Compound & Symmetry & Case & Method & Remark & Result & observed \\
\hline
UFe₂Ni & P4/mmm & - & DFT-r2SCAN & - & energy above the convex hull 159 meV atom⁻¹; cohesive energy 4.85 eV/atom; N(E_F) 0.83 per eV per atom; bare Sommerfeld coefficient 7.84 mJ/(mol K²); density ρ 12.46 g/cm3; spin-orbit-corrected formation energy per atom -0.035 eV/atom & - \\
ZrTi2Co & Cmcm & - & DFT-r2SCAN & - & energy above the convex hull 45 meV atom⁻¹; cohesive energy 5.10 eV/atom; N(E_F) 0.90 per eV per atom; bare Sommerfeld coefficient 8.44 mJ/(mol K²); density ρ 6.09 g/cm3 & - \\
LiSm₂OsO₆ & P2₁/c & - & DFT-r2SCAN & - & vib. entropy (50 K) 16 J/(mol K); vib. entropy (100 K) 55 J/(mol K); vib. entropy (200 K) 137 J/(mol K); vib. entropy (298 K) 207 J/(mol K); vib. entropy (600 K) 359 J/(mol K); vib. entropy (1000 K) 481 J/(mol K) & - \\
Hf₂ZnN & P6₃/mmc & - & r2SCAN, harmonic & - & ω_upper/ω_lower of the lowest phonon gap (r2SCAN, 1 if none) 2.06; zero-point vibrational energy (ZPVE) from the r2SCAN meta-GGA 42.0 meV atom⁻¹; DFT (r2SCAN) vibrational entropy at T = 298 K 124.0 J/(mol K) & - \\
ScTi₂N₂(010) surface & Immm & thickness t = 4.1 Å & PBEsol+DMFT & - & linear specific heat coefficient γ 8.835 mJ/(mol K²) & - \\
SrCaLa2In4 & R-3m & - & DFT-r2SCAN & - & energy above the convex hull 26 meV atom⁻¹; cohesive energy 3.26 eV/atom; N(E_F) 0.60 per eV per atom; bare Sommerfeld coefficient 11.36 mJ/(mol K²); density ρ 5.80 g/cm3 & - \\
Nb₂CrMn(110) surface & Fm3̄m & thickness t = 4.3 Å & PBEsol+DMFT & - & linear specific heat coefficient γ 44.36 mJ/(mol K²) & - \\
Sc₂Co₂Si & Immm & - & DFT-r2SCAN & - & energy above the convex hull 84 meV atom⁻¹; cohesive energy 4.94 eV/atom; N(E_F) 0.50 per eV per atom; bare Sommerfeld coefficient 5.95 mJ/(mol K²); density ρ 5.13 g/cm3 & - \\
Nb₂W₄Mo₃ & P3̄m1 & - & DFT-r2SCAN & - & energy above the convex hull 41 meV atom⁻¹; cohesive energy 6.89 eV/atom; N(E_F) 0.43 per eV per atom; bare Sommerfeld coefficient 9.09 mJ/(mol K²); density ρ 13.77 g/cm3; spin-orbit-corrected formation energy per atom -0.037 eV/atom & - \\
Hf3Ge2 & P4/mbm & - & DFT-r2SCAN & - & average atomic volume at 300 K 18.90 Å³ per atom; crystal density (300 K) 11.96 g/cm3; bulk modulus K_0 in the static approximation 142 GPa; bulk modulus (0 K) 140 GPa; bulk modulus (300 K) 138 GPa; constant-pressure heat capacity at 300 K 122.5 J/(mol K) & - \\
Ni₂CuZn₆ & P3̄m1 & - & DFT-r2SCAN & - & energy above the convex hull 52 meV atom⁻¹; cohesive energy 2.59 eV/atom; N(E_F) 0.37 per eV per atom; bare Sommerfeld coefficient 7.83 mJ/(mol K²); density ρ 8.46 g/cm3 & - \\
YMg₅Au₆ & P2/m & - & DFT-r2SCAN & - & energy above the convex hull 28 meV atom⁻¹; cohesive energy 3.42 eV/atom; N(E_F) 0.32 per eV per atom; bare Sommerfeld coefficient 9.1 mJ/(mol K²); density ρ 10.34 g/cm3; spin-orbit-corrected formation energy per atom -0.660 eV/atom & - \\
Ga₂SnTe & I4̄2d & - & r2SCAN+rVV10, harmonic & - & highest phonon frequency calculated with r2SCAN 247 cm^-1; DFT (r2SCAN) vibrational entropy at T = 298 K 161.6 J/(mol K); most negative vibrational frequency with the r2SCAN meta-GGA (0 if all frequencies are real) 0 cm^-1; r2SCAN rms vibrational amplitude of Te per Cartesian direction at 0 K 0.04 Å; centroid of the Te-projected phonon DOS calculated with r2SCAN 108 cm^-1; mean force constant of Te (r2SCAN) 104 N/m & - \\
TeSe₃O & P1 & - & r2SCAN+rVV10 & - & C_v(50 K) 47.0 J/(mol K); C_v(100 K) 80.0 J/(mol K); C_v(200 K) 105.0 J/(mol K); C_v(298 K) 113.5 J/(mol K); C_v(600 K) 121.5 J/(mol K); C_v(1000 K) 123.5 J/(mol K) & - \\
Ca₃In₂P₄ & Pnnm & - & DFT-r2SCAN & - & C_v(50 K) 55.8 J/(mol K); C_v(100 K) 128.7 J/(mol K); C_v(200 K) 189.0 J/(mol K); C_v(298 K) 207.0 J/(mol K); C_v(600 K) 219.6 J/(mol K); C_v(1000 K) 223.2 J/(mol K) & - \\
NbS & P-6m2 & - & PBEsol+DMFT & - & linear specific heat coefficient γ 3.714 mJ/(mol K²) & - \\
C3H5KN2O5 & Pnnm & - & r2SCAN+rVV10 & - & C_v(50 K) 48 J/(mol K); C_v(100 K) 98 J/(mol K); C_v(200 K) 155 J/(mol K); C_v(298 K) 197 J/(mol K); C_v(600 K) 277 J/(mol K); C_v(1000 K) 326 J/(mol K) & - \\
RhCo₈ & I4/mmm & - & PBEsol+DMFT & - & linear specific heat coefficient γ 96.66 mJ/(mol K²) & - \\
ScZrRuAg & P4mm & - & DFT-r2SCAN & - & energy above the convex hull 68 meV atom⁻¹; cohesive energy 5.15 eV/atom; N(E_F) 0.85 per eV per atom; bare Sommerfeld coefficient 8.00 mJ/(mol K²); density ρ 7.73 g/cm3 & - \\
CoAuCu4 & Pmmm & - & PBEsol+DMFT & - & linear specific heat coefficient γ 56.130 mJ/(mol K²) & - \\
TaFeRuGa & F-43m & - & DFT-r2SCAN & - & vib. entropy (50 K) 5.6 J/(mol K); vib. entropy (100 K) 29.2 J/(mol K); vib. entropy (200 K) 78.0 J/(mol K); vib. entropy (298 K) 113.2 J/(mol K); vib. entropy (600 K) 180.0 J/(mol K); vib. entropy (1000 K) 230.4 J/(mol K) & - \\
YAlO₃ & R3̄c & - & r2SCAN, harmonic, at constant volume & - & harmonic phonon specific heat C_ph at 298 K using the r2SCAN functional 90.0 J/(mol K) & YAlO3 (Pnma): heat capacity = 91.3 J/(mol K) (298 K, quoted from Aggarwal et al.) \\
Sc2RuIr & P4/mmm & - & DFT-r2SCAN & - & lowest zone-centre optic mode frequency (negative when imaginary) 133.7 cm^-1; orientation-averaged linear thermal expansion coefficient α_L(300 K) 7.976 ppm/K; in-plane (⊥ c) coefficient of linear thermal expansion at 300 K 7.806 ppm/K; CTE ∥ c at 300 K 8.314 ppm/K; thermodynamic Grüneisen parameter γ_th at 300 K 1.684; constant-pressure heat capacity at 300 K 95.08 J/(mol K) & - \\
Nb(S2)(P2S6) & Cmce & - & r2SCAN+rVV10 & - & vib. entropy (50 K) 33 J/(mol K); vib. entropy (100 K) 89 J/(mol K); vib. entropy (200 K) 197 J/(mol K); vib. entropy (298 K) 282 J/(mol K); vib. entropy (600 K) 454 J/(mol K); vib. entropy (1000 K) 590 J/(mol K) & - \\
Ca2TiPt4Ge3 & P-4m2 & - & DFT-r2SCAN & - & energy above the convex hull 53 meV atom⁻¹; cohesive energy 5.22 eV/atom; N(E_F) 0.52 per eV per atom; bare Sommerfeld coefficient 12.3 mJ/(mol K²); density ρ 10.1 g/cm3; spin-orbit-corrected formation energy per atom -0.889 eV/atom & - \\
FeRhPdCu & F4̄3m & - & DFT-r2SCAN & - & energy above the convex hull 49 meV atom⁻¹; cohesive energy 4.67 eV/atom; N(E_F) 0.30 per eV per atom; bare Sommerfeld coefficient 2.88 mJ/(mol K²); density ρ 10.32 g/cm3 & - \\
FeIr₈ & I4/mmm & +3% (001) biaxial strain, out-of-plane dimension fixed & PBEsol+DMFT & - & linear specific heat coefficient γ 37.620 mJ/(mol K²) & - \\
TiNi8Ga3 & Pm & - & r2SCAN, harmonic, at constant volume & - & harmonic phonon specific heat C_ph at 298 K using the r2SCAN functional 277 J/(mol K) & - \\
amorphous SiBON (30.5 at.% Si, 8.6 at.% B, 34.7 at.% O and 26.2 at.% N) & - & - & r2SCAN+rVV10 & a learned potential made the glass & S_vib at T = 300 K 1.36 k_B per atom; energy of zero-point motion 114 meV atom⁻¹ & - \\
VFeCoSn & F-43m & - & DFT-r2SCAN & - & energy above the convex hull 186 meV atom⁻¹; cohesive energy 4.32 eV/atom; N(E_F) 0.47 per eV per atom; bare Sommerfeld coefficient 4.40 mJ/(mol K²); density ρ 8.76 g/cm3; spin-orbit-corrected formation energy per atom 0.013 eV/atom & - \\
YbZn₁₁ & I4₁/amd & - & DFT-r2SCAN & - & energy above the convex hull 0.0 meV atom⁻¹; cohesive energy 1.73 eV/atom; N(E_F) 0.21 per eV per atom; bare Sommerfeld coefficient 5.9 mJ/(mol K²); density ρ 8.08 g/cm3; spin-orbit-corrected formation energy per atom -0.216 eV/atom & - \\
RhNi₃(111) surface & Pm3̄m & thickness t = 8.2 Å & PBEsol+DMFT & - & linear specific heat coefficient γ 36.516 mJ/(mol K²) & - \\